## Cs₃VO(CO₃)(O₂)₂ (Cm, monoclinic), for T = 300 K
DFT-r2SCAN results
median vg (heat carriers): 1.6 km/s

## C₁₃H₈AuN₃S₂ (C2, monoclinic)
r²SCAN+rVV10 results
m*_DOS (electrons): 11 m_e
NC (300 K): 8.7e+20 per cm³
energy of the next conduction band above the lowest one: 0.00 eV
effective mass of holes: 4.6 m_e
DOS effective mass m*_DOS (holes): 7.3 m_e
effective density of states for holes at T = 300 K: 5e+20 per cm³

## AgHS (Aem2, orthorhombic), biaxial ε∥ = -0.75%, (100) plane
evGW0@PBEsol results
calculated band gap: 3.25 eV

## KBa₄Bi₃O (I4/mcm, tetragonal)
DFT-r2SCAN results
calculated band gap: 1.07 eV

## Sc₂Re₃Si (P6₃/mmc, hexagonal)
DFT-r2SCAN results
formation energy: -0.52 eV atom⁻¹

## CsInSe (P4/nmm, tetragonal)
DFT-HSE06 results
formation energy: -0.64 eV atom⁻¹

## SrZnGa (P-6m2)
DFT-r2SCAN results
elastic shear modulus: 22.3 GPa
modulus of elasticity in tension: 56.3 GPa
Poisson's ratio (μ): 0.26
calculated density: 4.95 g/cc
modulus of hydrostatic compression: 32.8 GPa
Ranganathan–Ostoja-Starzewski anisotropy index: 4.1

## Cu₄GaTe₅ (Cm, monoclinic), neutral Ga on the Cu site (GaCu) (site 1 of 4), 30-site supercell
DFT-HSE06 results
density of states within about 0.4 eV of the Fermi energy: 0.392 states/eV per atom

## MgLaIrGe2 (I-4m2), +3.6% uniaxial strain along [001]
HSEsol results
density of states within about 0.2 eV of the Fermi energy: 0.315 states/eV per atom
E(ε) − E(0): 12.04 meV per atom
uniaxial stress (tension positive): 5.446 GPa

## CaFeO₂Cl (C2/m, monoclinic)
EV93 results
remark: not the ground state
maximum local spin moment: 4.017 Bohr magnetons

## half-Heusler ScPdSb, biaxial ε∥ = +1%, (001) plane
DFT-HSE06 results
calculated band gap: 0.40 eV
observed: unstrained ScPdSb (F-43m): band gap 0.23 eV

## Y₂Ir₂O₇ (Fd3̄m, cubic)
DFT-r2SCAN results
volume dependence of the magnetic moment, ∂ln m/∂ln V: 0.04
modulus of hydrostatic compression: 217 GPa

## BaMgBiF (P4/nmm, tetragonal), substitutional Co on the Mg site (CoMg), at the chemical potential limit most favorable to the defect
r²SCAN+rVV10 with HSE06 band edges results
ΔHf (EF = E_VBM + Eg/2): 1.28 eV

## Co₂₁NiPt₂ (Immm, orthorhombic)
DFT-r2SCAN results
calculated density: 10.33 g/cc
mean nearest-neighbour distance: 2.487 angstrom
a-axis lattice constant: 5.040 angstrom
b-axis length: 7.111 angstrom
lattice parameter c: 15.13 angstrom
mean Pt–neighbor distance (12 nearest neighbors): 2.540 angstrom

## CdHg₄Se₃STe (C222₁, orthorhombic), biaxial ε∥ = -2%, (010) plane
HSEsol results
calculated band gap: 0.00 eV

## Pb₂TiO₆ (P4₂/mnm, tetragonal)
r²SCAN+rVV10 results
cell volume per atom: 12.7 Å³/atom

## YF₃ (010) with a TlCl (110) overlayer
r²SCAN+rVV10 results
separation work: 0.32 J/m²
minimum distance across the interface d_min: 2.80 angstrom
interface dipole potential step ΔV: -0.47 eV

## Ni₅Au₂Sb (I4/mmm, tetragonal), fixed Ni₅Mn₂Sb cell
MACE-MPA-0 (machine-learned potential) results
bulk modulus B: 278 GPa

## Rb₂LiPS₄ (P1̄, triclinic)
r²SCAN+rVV10 results
rubidium 4p occupation number per atom: 6.0
DOS-weighted average of E − E_VBM over occupied Rb 4p states: -10.05 eV
phosphorus 3p occupation number per atom: 2.8
sulfur 3p occupation number per atom: 4.9
DOS-weighted average of E − E_VBM over occupied S 3p states: -1.68 eV

## Al₁₃C₂ (R3̄m, rhombohedral)
DFT-r2SCAN results
elastic stiffness constant C33: 133.5 GPa
elastic stiffness constant C44: 23.55 GPa
νH: 0.340
longitudinal acoustic velocity (polycrystalline average): 7.298 km/s
aggregate shear-wave velocity VS: 3.596 km/s
Debye temperature (elastic): 438.0 K

## TaNiAl₂ (P4/mmm, tetragonal), (110) slab, d_slab = 10.0 Å
r²SCAN+rVV10 results
density of states within about 0.2 eV of the Fermi energy: 0.443 states/eV per atom

## CdZn3Te4 (P-43m)
r²SCAN+rVV10 and r²SCAN results
highest longitudinal piezoelectric constant e: 0.01 C/m²
max. longitudinal piezo coefficient d: 0.2 pC/N
highest shear-mode piezoelectric charge coefficient: 0.4 pC/N
absolute value of the hydrostatic piezoelectric charge coefficient: 0.0 pC/N
longitudinal piezoelectric g constant maximised over direction: 2.2 mV m/N
max. coupling kt²: 0.0 %

## monolayer GaSe stacked on monolayer ZrNBr
r²SCAN+rVV10 with HSE06 band edges results
remark: this method failed a lab check: barrier for holes
VBO (ZrNBr − GaSe): -0.674 eV

## CsIr₂O₄ (P2₁/m, monoclinic)
DFT-r2SCAN results
bulk modulus B: 83 GPa

## CuAs2O4 (P42/mbc)
r²SCAN+D4 results
remark: without LO-TO splitting
highest optical phonon frequency at Γ: 787 cm-1
observed: highest zone-centre phonon 810 cm⁻¹ (micro-Raman)

## Bi₃O₄Br (P4/mmm, tetragonal), substitutional Ge on the Bi site (GeBi) (8-fold site), substitution level 1/12
DFT-r2SCAN results
net spin magnetic moment per cell: 1 Bohr magnetons
maximum local spin moment: 0.372 Bohr magnetons

## durangite (NaAl(AsO₄)F)
DFT-r2SCAN results
F_vib(50 K): 77 meV per atom
F_vib(100 K): 76 meV per atom
F_vib(200 K): 69 meV per atom
F_vib(298 K): 55 meV per atom
F_vib(600 K): -22 meV per atom
F_vib(1000 K): -178 meV per atom

## Al3Ru2 (P-3m1), on the lattice of Al3Ni2
AM05 results
density of states within about 0.2 eV of the Fermi energy: 0.272 states/eV per atom

## CuHg₂GaSe₄ (I4̄2m, tetragonal)
r²SCAN+rVV10 results
remark: without LO-TO splitting
highest optical phonon frequency at Γ: 230 cm-1

## Cu (111) on B-terminated NbB₂ (0001)
r²SCAN+rVV10 results
ideal work of separation (W_sep): 3.41 J/m²
work of adhesion (capped at twice the metal surface energy): 3.41 J/m²
contact angle: 33 °
equilibrium interface separation deq: 1.82 angstrom

## RbYS2 (R-3m), Y on Rb's site, in the growth that favours it most
r²SCAN+rVV10 with HSE06 band edges results
remark: further charges may be stable
ΔHf (EF = E_VBM + Eg/2): -0.40 eV

## PaHg (P-6m2)
DFT-r2SCAN results
unscreened free-carrier plasma energy ħω_p: 5.67 eV
minimum Drude plasma frequency over polarization directions: 4.27 eV
lowest plasmon energy: 13.62 eV
plasmonic FOM (−Re ε/Im ε) at 633 nm: 0.42
solar-weighted absorptance of an optically thick sample: 31 %
luminous transmittance T_lum for a 10 nm thin film: 20 %